{"compound": "GaInF6", "space_group": "P-31c, trigonal", "method": "DFT (r2SCAN)", "electronic permittivity": 2.28, "ionic permittivity": 3.95, "refractive index": 1.51, "birefringence": 0.018, "reflectance below the gap": 0.041, "electronic polarisability [Å³ per formula unit]": 7.20}
{"compound": "HgMg2Se3", "space_group": "Cc, monoclinic", "method": "hybrid DFT (HSE06)", "electronic permittivity": 5.40, "refractive index": 2.32, "birefringence": 0.032, "reflectance below the gap": 0.159, "electronic polarisability [Å³ per formula unit]": 22.9}
{"compound": "Mo2Ca3O7", "space_group": "Cc, monoclinic", "method": "r²SCAN+U and HSE06", "electronic permittivity": 5.27, "ionic permittivity": 11.6, "refractive index": 2.30, "birefringence": 0.073, "reflectance below the gap": 0.155, "electronic polarisability [Å³ per formula unit]": 21.4}
{"compound": "InSr2SbS5", "space_group": "Cmc21, orthorhombic", "method": "hybrid DFT (HSE06)", "electronic permittivity": 6.54, "refractive index": 2.56, "birefringence": 0.290, "reflectance below the gap": 0.192, "electronic polarisability [Å³ per formula unit]": 34.2}
{"compound": "BiCoO5As", "space_group": "P-1, triclinic", "method": "hybrid DFT (HSE06)", "electronic permittivity": 4.06, "refractive index": 2.01, "birefringence": 0.091, "reflectance below the gap": 0.113, "electronic polarisability [Å³ per formula unit]": 12.9}
{"compound": "AlRhTiMg", "space_group": "F-43m, cubic", "method": "hybrid DFT (HSE06)", "electronic permittivity": 20.1, "refractive index": 4.48, "birefringence": 0.000, "reflectance below the gap": 0.403, "electronic polarisability [Å³ per formula unit]": 12.5}
{"compound": "Mo2ZnO7", "space_group": "P21, monoclinic", "method": "DFT (r2SCAN)", "electronic permittivity": 3.13, "ionic permittivity": 3.98, "refractive index": 1.77, "birefringence": 0.104, "reflectance below the gap": 0.077, "electronic polarisability [Å³ per formula unit]": 17.9}
{"compound": "Cr3InMn2Se8", "space_group": "R-3m, rhombohedral", "method": "r²SCAN and HSE06", "electronic permittivity": 8.50, "ionic permittivity": 3.24, "refractive index": 2.92, "birefringence": 0.075, "reflectance below the gap": 0.239, "electronic polarisability [Å³ per formula unit]": 53.9}
{"compound": "PdHg2Tl2Cl8", "space_group": "C2/m, monoclinic", "method": "r²SCAN and r²SCAN+rVV10", "electronic permittivity": 4.12, "ionic permittivity": 7.94, "refractive index": 2.03, "birefringence": 0.176, "reflectance below the gap": 0.116, "electronic polarisability [Å³ per formula unit]": 41.3}
{"compound": "Cr2F5", "space_group": "C2/c, monoclinic", "method": "r²SCAN+U and HSE06", "electronic permittivity": 2.47, "ionic permittivity": 2.90, "refractive index": 1.57, "birefringence": 0.036, "reflectance below the gap": 0.049, "electronic polarisability [Å³ per formula unit]": 7.02}
{"compound": "Zn3O(SO4)2", "space_group": "Cmcm", "method": "hybrid DFT (HSE06)", "electronic permittivity": 2.69, "refractive index": 1.64, "birefringence": 0.019, "reflectance below the gap": 0.059, "electronic polarisability [Å³ per formula unit]": 14.9}
{"compound": "UH4C8O6", "space_group": "P-1", "method": "hybrid DFT (HSE06)", "electronic permittivity": 3.13, "refractive index": 1.77, "birefringence": 0.404, "reflectance below the gap": 0.077, "electronic polarisability [Å³ per formula unit]": 21.6}
{"compound": "L-SbOF", "method": "hybrid DFT (HSE06)", "electronic permittivity": 3.31, "lowest optical vibration at Γ [cm⁻¹]": 28, "highest vibration at Γ, with the longitudinal shift [cm⁻¹]": 679}
{"compound": "GeAs4Se8", "space_group": "F-43m, cubic", "method": "r²SCAN and r²SCAN+rVV10", "electronic permittivity": 13.8, "ionic permittivity": 15.6, "refractive index": 3.72, "birefringence": 0.000, "reflectance below the gap": 0.332, "electronic polarisability [Å³ per formula unit]": 63.9}
{"compound": "Ag2SiS3", "space_group": "P21/c, monoclinic", "method": "DFT (r2SCAN)", "electronic permittivity": 5.82, "ionic permittivity": 4.53, "refractive index": 2.41, "birefringence": 0.063, "reflectance below the gap": 0.171, "electronic polarisability [Å³ per formula unit]": 19.0}
{"compound": "LiSbS2", "space_group": "R-3, rhombohedral", "method": "hybrid DFT (HSE06)", "electronic permittivity": 6.97, "refractive index": 2.64, "birefringence": 0.370, "reflectance below the gap": 0.203, "electronic polarisability [Å³ per formula unit]": 14.1}
{"compound": "Au2SrGeSe4", "space_group": "I222, orthorhombic", "method": "r²SCAN and r²SCAN+rVV10", "electronic permittivity": 7.50, "ionic permittivity": 9.29, "refractive index": 2.74, "birefringence": 0.442, "reflectance below the gap": 0.216, "electronic polarisability [Å³ per formula unit]": 34.5}
{"compound": "SrO2", "space_group": "C2/c", "method": "DFT (r2SCAN)", "electronic permittivity": 3.09, "ionic permittivity": 5.27, "refractive index": 1.76, "birefringence": 0.149, "reflectance below the gap": 0.075, "electronic polarisability [Å³ per formula unit]": 4.40}
{"compound": "Cu3PS4", "space_group": "I-42m, tetragonal", "method": "hybrid DFT (HSE06)", "electronic permittivity": 7.26, "refractive index": 2.69, "birefringence": 0.039, "reflectance below the gap": 0.210, "electronic polarisability [Å³ per formula unit]": 22.2}
{"compound": "BiCaO3", "space_group": "R3, rhombohedral", "method": "DFT (r2SCAN)", "electronic permittivity": 6.03, "ionic permittivity": 14.6, "refractive index": 2.46, "birefringence": 0.020, "reflectance below the gap": 0.177, "electronic polarisability [Å³ per formula unit]": 11.2}
{"compound": "CoSO4", "space_group": "Pnma", "method": "hybrid DFT (HSE06)", "electronic permittivity": 2.88, "refractive index": 1.70, "birefringence": 0.015, "reflectance below the gap": 0.067, "electronic polarisability [Å³ per formula unit]": 6.31}
{"compound": "HfCaSi2O7", "space_group": "C2, monoclinic", "method": "hybrid DFT (HSE06)", "electronic permittivity": 2.99, "refractive index": 1.73, "birefringence": 0.040, "reflectance below the gap": 0.071, "electronic polarisability [Å³ per formula unit]": 12.9}
{"compound": "In3O3N", "space_group": "R-3m, rhombohedral", "method": "DFT (r2SCAN)", "electronic permittivity": 5.25, "ionic permittivity": 7.39, "refractive index": 2.29, "birefringence": 0.055, "reflectance below the gap": 0.154, "electronic polarisability [Å³ per formula unit]": 13.4}
{"compound": "TlCdBr3", "space_group": "Pnma", "method": "hybrid DFT (HSE06)", "electronic permittivity": 4.44, "refractive index": 2.11, "birefringence": 0.003, "reflectance below the gap": 0.127, "electronic polarisability [Å³ per formula unit]": 18.8}
{"compound": "BaB4O7", "space_group": "Pmn21, orthorhombic", "observed": "BaB4O7 (P21/c): refractive index = 1.594 (powder, at 589 nm, least principal value, grain immersion in white light)", "method": "hybrid DFT (HSE06)", "electronic permittivity": 3.10, "refractive index": 1.76, "birefringence": 0.003, "reflectance below the gap": 0.076, "electronic polarisability [Å³ per formula unit]": 10.5}
{"compound": "RuCa4N4", "space_group": "P-1, triclinic", "method": "hybrid DFT (HSE06)", "electronic permittivity": 7.89, "refractive index": 2.81, "birefringence": 0.277, "reflectance below the gap": 0.226, "electronic polarisability [Å³ per formula unit]": 22.7}
{"compound": "InMoO4", "space_group": "Cmmm", "method": "r²SCAN+U and HSE06", "electronic permittivity": 5.26, "refractive index": 2.29, "birefringence": 0.377, "reflectance below the gap": 0.154, "electronic polarisability [Å³ per formula unit]": 10.1, "highest polar longitudinal frequency [cm-1]": 856}
{"compound": "TaK3S4", "space_group": "Pnma, orthorhombic", "method": "r²SCAN and r²SCAN+rVV10", "electronic permittivity": 3.55, "ionic permittivity": 4.25, "refractive index": 1.88, "birefringence": 0.031, "reflectance below the gap": 0.094, "electronic polarisability [Å³ per formula unit]": 25.2}
{"compound": "wurtzite-derived Mg2PN3", "method": "DFT (r2SCAN)", "electronic permittivity": 3.97, "ionic permittivity": 5.31, "refractive index": 1.99, "birefringence": 0.028, "reflectance below the gap": 0.110, "electronic polarisability [Å³ per formula unit]": 7.69}
{"compound": "ilmenite-type ZnSiO3", "space_group": "R-3", "observed": "ZnSiO3 (amorphous): refractive index = 1.65 (at 589 nm)", "method": "DFT (r2SCAN)", "electronic permittivity": 3.54, "ionic permittivity": 8.92, "refractive index": 1.88, "birefringence": 0.025, "reflectance below the gap": 0.094, "electronic polarisability [Å³ per formula unit]": 4.90}
{"compound": "WCuBa2O6", "space_group": "I4/mmm, tetragonal", "method": "hybrid DFT (HSE06)", "electronic permittivity": 4.56, "refractive index": 2.13, "birefringence": 0.118, "reflectance below the gap": 0.131, "electronic polarisability [Å³ per formula unit]": 17.5}
{"compound": "TaZn2LaBa2O8", "space_group": "P4/mmm, tetragonal", "method": "DFT (r2SCAN)", "electronic permittivity": 4.64, "ionic permittivity": 92.7, "refractive index": 2.15, "birefringence": 0.007, "reflectance below the gap": 0.134, "electronic polarisability [Å³ per formula unit]": 25.2}